Simulation summary

When AlOBr (aluminium oxybromide) (Pmmn) is calculated with rVV10, the atomic volume is 17 Å3/atom.
We ran HSE on K2SBr6 (Fm-3m) and found that its atomic volume is 32 Å3/atom.
When Na4O8Rh3Sc (R-3m) is calculated with r²SCAN, the atomic volume is 11 Å3/atom.
We ran GGA-PBEsol on Ru2CuAg (Pmmm) and found that its atomic volume is 14 Å3/atom.
When CdSnSTe (R3m) is calculated with GGA-PBEsol, the atomic volume is 25 Å3/atom.
When Co4RhPt (C2) is calculated with r²SCAN, the atomic volume is 12 Å3/atom.
We ran PET-OMat-S (machine-learned potential) on MgB4 (magnesium tetraboride) (Pnma) (+3.6% equibiaxial strain in (001)) and found that its atomic volume is 9 Å3/atom. In experiments on unstrained MgB4 (Pnma), the volume is 9.04 Å³/atom (diffraction).
When V3Zn2 (I4/mmm) is calculated with GGA-PBEsol, the atomic volume is 13 Å3/atom.
When MoNbPdTa (F-43m) is calculated with GGA-PBEsol, the atomic volume is 16 Å3/atom.
When B6MnV (Cm) is calculated with r²SCAN, the atomic volume is 8 Å3/atom.
When Sr2PdO4 (Cmmm) is calculated with DFT-LDA, the atomic volume is 16 Å3/atom.
We ran r2SCAN+rVV10 on As3La4 (I-43d) and found that its atomic volume is 28 Å3/atom.
When rock-salt CaTe (Fm-3m) is calculated with GGA-PBEsol, the atomic volume is 31 Å3/atom. As measured, CaTe (Fm-3m) has a volume of 31.93 Å³/atom (diffraction).
When Pb4SeSnTe4 (C2/m) is calculated with HSE, the atomic volume is 33 Å3/atom.
When Bi2Rb2Sc2Te (I4/mmm) is calculated with r²SCAN, the atomic volume is 39 Å3/atom.
We ran HSE on CoSn3Y2 (Cm) and found that its atomic volume is 23 Å3/atom.